Calculated properties

crystal	symmetry	system	method	remark	result	experiment
Ga$_5$Al$_2$As$_3$Sb$_4$	Imm2	-	r2SCAN-L	-	calculated largest energy gap near the Fermi level 0.237 eV; calculated energy separation between the highest filled and lowest empty states 0.237 eV	-
Ag$_3$Al$_4$	C2/m	-	r2SCAN	-	single-crystal elastic constant C44 40.2 GPa; single-crystal elastic constant C55 47.6 GPa; single-crystal elastic constant C66 18.7 GPa; single-crystal elastic constant C15 13.3 GPa; single-crystal elastic constant C25 -3.0 GPa; single-crystal elastic constant C35 17.0 GPa	-
Ta3W2Ru	P4/mmm	-	vdW-DF-C09	-	ΔH$_f$ -0.2 eV atom⁻¹	-
trigonal SiO$_2$(10-10)/rhombohedral Sr$_3$V$_2$O$_8$(0001) interface	-	-	r2SCAN+rVV10	-	shortest interatomic distance across the interface 1.67 Å; interfacial dipole energy 4.90 eV	-
CaCo$_2$As$_2$	I4/mmm	-	r2SCAN	-	average volume per atom 16 Å3/atom	-
magnesium dititanate	Cmcm	-	r2SCAN	-	ρ$_{calc}$ 3.169 g/cc; mean distance to the closest neighbouring atom 1.820 Å; a 3.702 Å; cell length b 9.999 Å; unit-cell parameter c 11.33 Å; mean first-shell distance at the Ti site 1.673 Å	density 3.66 g/cm³ (theoretical full density), a = 3.745, b = 9.728, c = 9.99 Å (diffraction, on the paper's own axes)
AgGaAl$_5$	P4/mmm	-	r2SCAN	-	lightness in the CIE L*a*b* color space 93; a* -1; CIELAB b* (+ yellow, − blue) -1; chroma in the CIE L*a*b* colour space 1	-
cubic boron monoarsenide	F-43m	silicon atom occupying a boron lattice site next to hydrogen in an interstitial position	HSE06	-	binding energy E$_b$ for Fermi energy at the valence band edge (energy released on pairing) -0.45 eV; binding energy E$_b$ for Fermi energy at mid-gap (energy released on pairing) 1.09 eV; binding energy E$_b$ for Fermi energy at the conduction band edge (energy released on pairing) 1.15 eV; binding energy E$_b$ for neutral pair from neutral constituents (energy released on pairing) 2.01 eV	-
In2STe2	C2/m	-	r2SCAN+D3(BJ)	-	a 15.44 Å; cell length b 4.321 Å; unit-cell parameter c 11.91 Å; ρ$_{calc}$ 4.920 g/cc; mean distance to the closest neighbouring atom 2.574 Å; lattice angle β of the conventional cell 118.6 degrees	-
AgPbBr$_4$	P2$_1$/c	-	r2SCAN+rVV10	-	average volume per atom 31 Å3/atom	-
CaMgBiBr	R-3m	lattice fixed to that of CaMgBiI	PET-MAD-S 1.6+D3(BJ) (machine-learned potential)	-	lowest optical-branch frequency at the BZ center (negative for an imaginary mode) 33.81 cm⁻¹	-
ordered Ge$_{0.75}$Si$_{0.25}$	Pmma	-	HSE06	-	lowest optical-branch frequency at the BZ center (negative for an imaginary mode) 76.17 cm⁻¹	-
MnNi5Sb	P4/mmm	-	r2SCAN	-	width of the energy range where the principal components of Re ε differ in sign 0.00 eV; average interband ε₂ between 800 and 2500 nm 49	-
tetragonal SrGaAlSe₄	P4/nbm, No. 125	-	MACE-MPA-0 (machine-learned potential)	-	lowest optical-branch frequency at the BZ center (negative for an imaginary mode) 49.96 cm⁻¹	-
Ca$_4$Ga$_2$Al	R-3m	-	r2SCAN	-	calcium 3d density of states at the Fermi energy per eV per calcium atom 0.23; gallium 4s density of states at the Fermi energy per eV per gallium atom 0.010; gallium 4p density of states at the Fermi energy per eV per gallium atom 0.56; aluminum 3p density of states at the Fermi energy per eV per aluminum atom 0.16	-
RhPSe	P2$_1$3	-	r2SCAN	-	B/G ratio 1.52; speed of sound (longitudinal) 6.46 km/s; transverse speed of sound 3.82 km/s; average sound velocity 4.23 km/s; Debye temperature θ$_D$ 495 K; κ$_{min}$ 1.2 W/(m K)	-
LiCrZrS$_4$	Imma	-	r2SCAN	-	mean net atomic charge of Li from Bader analysis 0.89 e; mean net atomic charge of Cr from Bader analysis 1.43 e; mean net atomic charge of Zr from Bader analysis 2.24 e; mean net atomic charge of S from Bader analysis -1.14 e	-
Y$_2$Al$_2$Sn	Cmmm	-	r2SCAN	-	yttrium 4d density of states at the Fermi energy per eV per yttrium atom 0.39; aluminum 3p density of states at the Fermi energy per eV per aluminum atom 0.18; tin 5s density of states at the Fermi energy per eV per tin atom 0.13; tin 5p density of states at the Fermi energy per eV per tin atom 0.21	-
Na2Pb3S4	C2/m	-	r2SCAN+rVV10	-	ΔE$_{hull}$ 40 meV/atom; atomisation energy per atom 3.48 eV atom⁻¹; ρ$_{calc}$ 5.41 g/cc; formation energy per atom including spin-orbit coupling -0.755 eV atom⁻¹	-
MgRuPt$_6$	C2/m	-	r2SCAN	-	d$_{NN}$(Pt–Pt) 2.76 Å; nearest-neighbour bond length d(Ru–Pt) 2.76 Å; nearest-neighbour bond length d(Mg–Pt) 2.78 Å	-
rhombohedral Mo$_3$Te$_4$(10-11)/orthorhombic AlGaN$_2$(010) [wurtzite (10-10)] interface	-	-	r2SCAN+rVV10	-	shortest interatomic distance across the interface 2.65 Å; interfacial dipole energy -0.14 eV	-
C$_9$H$_5$ClFNO$_2$S	P2$_1$/c	-	r2SCAN+rVV10	-	mean net atomic charge of F from Bader analysis -0.68 e	-
SrV2F6	P-31m	at 300 K	r2SCAN+U	-	lattice thermal conductivity κ$_L$ of an individual 100 nm crystallite along the a axis 2.9 W/(m K); single-grain lattice thermal conductivity κ$_l$ (b axis, 100 nm grain) 2.9 W/(m K); grain-interior phonon thermal conductivity parallel to c at 100 nm grain size 3.1 W/(m K)	-
Sc3Co2Si7	Cmmm	-	r2SCAN	-	average volume per atom 15 Å3/atom	-
Ca$_2$Ag$_3$AsO$_6$	C2/m	hole transport	r2SCAN+SOC	-	S (600 K, doping 1e+18 cm⁻³) 716 μV/K; S (600 K, doping 1e+19 cm⁻³) 519 μV/K; S (600 K, doping 1e+20 cm⁻³) 325 μV/K; S (600 K, doping 1e+21 cm⁻³) 158 μV/K	-
VPd$_2$Al	Fm-3m	-	HSE06	not the ground state	calculated VBM–CBM gap 0.0 eV	-
Mg$_2$CdZn$_3$S$_6$	P3m1	-	LDA	-	conduction-band effective mass 0.24 mₑ	-
HfZrRu2As2	P-4m2	-	PET-OMAD-S (machine-learned potential)	-	C44 30.25 GPa; VRH Poisson's ratio 0.418; polycrystalline longitudinal sound velocity 4.554 km/s; S-wave velocity of the polycrystalline material 1.713 km/s; Debye temperature (elastic) 219.6 K	-
tetragonal Cu$_2$CdGeTe$_4$(001)/tetragonal AgInS$_2$(101) interface	-	-	r2SCAN+rVV10	-	work of separation per unit area 0.48 J m⁻²; shortest interatomic distance across the interface 2.21 Å; interfacial dipole energy -0.61 eV	-
Mg$_7$In$_2$Ga	P3m1	neutral missing magnesium atom (next to 3 Ga, 3 In and 8 Mg), 40-atom supercell	HSE06	-	mean density of states in a window of roughly ±0.4 eV centred on E$_F$ 0.310 states/eV per atom	-
Ca$_2$Pt$_2$Sn	C2/c	-	r2SCAN	-	R(450 nm) 47 %; R(550 nm) 50 %; R(633 nm) 52 %; R(650 nm) 53 %	-
K$_2$LiMnH$_6$	P-3m1	-	r2SCAN	-	nearest-neighbour bond length d(Mn–H) 1.67 Å; nearest-neighbour bond length d(Li–H) 1.96 Å; nearest-neighbour bond length d(K–H) 2.85 Å	-